r2SCAN meta-GGA gives NiPdCuGa in I-4m2 a nearest neighbours (Ni–Cu) of 2.57 Å, a nearest neighbours (Ni–Ga) of 2.57 Å and a nearest neighbours (Pd–Cu) of 2.57 Å.
PET-OMat-S (machine-learned potential) predicts that Li2PbTe3 in Imm2 has a lowest optical phonon at the zone centre (negative if imaginary) of 22.07 cm⁻¹.
r2SCAN+rVV10 gives InSbTe2 in R-3m a volume of 31.3 Å³/atom.
r2SCAN meta-GGA predicts that TlBaO2Br in Cmcm has a field gradient Vzz (Br) of 6.12 ×10²¹ V/m², a field gradient's asymmetry (Br) of 0.42, a quadrupole coupling size (Br) of 45.7 MHz, a highest NQR line (Br) of 23.5 MHz, a field gradient Vzz (O) of 17.0 ×10²¹ V/m² and a field gradient's asymmetry (O) of 0.00.
r2SCAN meta-GGA predicts that CeRhSb in Pnma has an interband ε2 (0.5 eV) of 34, an interband ε2 (0.75 eV) of 15, an interband ε2 (1 eV) of 21, an interband ε2 (1.25 eV) of 20, an interband ε2 (1.5 eV) of 17 and an interband ε2 (2 eV) of 17.
r2SCAN with HSE06 band edges gives Si on Mg's site in MgHgSi2P4 in I-4 (in the growth that favours it most) a formation energy with Fermi level in mid gap of 1.03 eV.
r2SCAN meta-GGA predicts that Pd4CuAu4 in I4/mmm has a field gradient Vzz (Cu) of 0.79 ×10²¹ V/m² and a field gradient's asymmetry (Cu) of 0.00.
r2SCAN+rVV10 shifted to the HSE06 gap predicts that K2CaThTe4 in P2/m has a calculated onset above band gap of 0.73 eV, an onset of direct absorption at 10 per μm of 2.88 eV, a direct absorption at 589 nm of 0.062 per μm and an efficiency of an ideal solar cell 0.5 μm thick by direct absorption of 9.2 %.
r2SCAN+U shifted to the HSE06 gap predicts that ZnGaCrO4 in Imma has a refractive index at long wavelengths of 1.98, an electronic permittivity of 3.92, a refractive index at 589 nm of 2.02, a birefringence at long wavelengths of 0.024, a birefringence at 589 nm of 0.027 and a Abbe number of 38.
r2SCAN meta-GGA gives Zr5Ru4Al in P4/mmm a unscreened plasma energy of free electrons of 2.53 eV, a least unscreened plasma energy over polarisations of 1.82 eV, a lowest plasmon of 13.94 eV, a sunlight absorbed by an opaque piece of 43 %, a daylight through a 10 nm film of 19 % and a width of hyperbolic range of 0.00 eV.
r2SCAN+U predicts that Ba2MnTaO6 in C2/c has an elastic constant (C46) of -14.9 GPa.
r2SCAN+rVV10 gives the orthorhombic ZrSi(010)/tetragonal Si3Ge(110) [diamond structure (100)] interface a shortest distance across of 2.44 Å and an interface dipole of -0.53 eV.
r2SCAN with spin–orbit coupling gives holes in the valence band of Rb3(B12H12)Br in R-3m a Seebeck coefficient at 300 K (doping 1e+18 per cm³) of 711 μV/K, a Seebeck coefficient at 300 K (doping 1e+19 per cm³) of 513 μV/K, a Seebeck coefficient at 300 K (doping 1e+20 per cm³) of 316 μV/K and a Seebeck coefficient at 300 K (doping 1e+21 per cm³) of 124 μV/K.
r2SCAN+rVV10 gives Cu5InTe4 in P-42m a magnetic moment of 0.00 μB/atom.
r2SCAN+rVV10 predicts that I4/mcm Mo5Ge3(110) on I41md TaAs(001), fit 2 has a shortest distance across of 2.59 Å.
r2SCAN meta-GGA predicts that the Ba5Bi2O10(010) surface in Cc (Ba2O2-terminated, with O beneath, from the bulk band edges) has a surface electron affinity of 2.36 eV.
r2SCAN meta-GGA gives Ta2VW in Fm-3m a formation energy of -0.07 eV/atom.
rev-vdW-DF2 gives SbSeI in Pnma a volume of 32.1 Å³/atom. Experiment gives it a volume of 31.15 Å³/atom (diffraction).
HSE06 hybrid DFT predicts that the Ba2CePtO6(100) surface in Fm-3m (O-terminated, with 2 Ba beneath, from the bulk band edges) has a surface electron affinity of 0.92 eV.
HSE06 hybrid DFT gives hydrogen in an interstitial position (H_i) in Zn8TeSe7 in F-43m a transition level above valence band (+1/-1) of 1.43 eV and a transition level below conduction band (+1/-1) of 0.65 eV.
r2SCAN+U gives MgFeF6 in P-1 an isochoric specific heat at 298 K of 0.840 J/(g K).
SevenNet-l3i5 (machine-learned potential) gives BaCdPt2In in F222 an elastic constant C44 of 20.96 GPa, a Poisson's ratio (Hill average) of 0.385, a longitudinal speed of sound in a polycrystal of 3.116 km/s, a transverse speed of sound in a polycrystal of 1.349 km/s and an elastic Debye temperature of 155.5 K.
HSE06 hybrid DFT predicts that HfIr2Ga in I4/mmm (remark: without LO-TO splitting) has a highest zone-center phonon of 201 cm-1.
r2SCAN+rVV10 predicts that the cubic Ir(111)/cubic CaO(100) interface has a shortest distance across of 2.32 Å and an interface dipole of 2.93 eV.
r2SCAN meta-GGA gives Ir2AlSb3Te2 in Pc a density of 8.63 g/cm³, an energy above competing phases of 89 meV/atom and a cohesive energy of 4.18 eV/atom.
r2SCAN meta-GGA gives In2GaF8 in C2/m a field gradient Vzz (In) of -6.45 ×10²¹ V/m², a field gradient's asymmetry (In) of 0.58, a quadrupole coupling size (In) of 120 MHz, a highest NQR line (In) of 19.5 MHz, a field gradient Vzz (Ga) of -5.79 ×10²¹ V/m² and a field gradient's asymmetry (Ga) of 0.17.
r2SCAN meta-GGA predicts that URhAl in P-62m has a largest spin moment within a sphere of 2.04 μB. In experiments on URhAl (P-62m), the ordered moment is 0.94 μB (ZrNiAl type, for U, polarized neutron diffraction).
HSE06 hybrid DFT predicts that Rb2OsBr5Cl in I4mm has a calculated least direct gap of 1.50 eV.
r2SCAN with spin–orbit coupling gives YCoNi2 in R-3m a spin magnetisation of 0.41 T.
r2SCAN meta-GGA gives MgRhIr2 in Imm2 a mean interband ε2 from 800 to 2500 nm of 54.
HSE06 with spin–orbit coupling predicts that n-type carriers in La2Ag2O2TeSe in P4mm has a Seebeck coefficient at 600 K (doping 1e+18 per cm³) of -429 μV/K, a Seebeck coefficient at 600 K (doping 1e+19 per cm³) of -237 μV/K and a Seebeck coefficient at 600 K (doping 1e+20 per cm³) of -86 μV/K.
r2SCAN meta-GGA predicts that Ca2Cu3ZnAs4 in P-4m2 has a density of 5.82 g/cm³.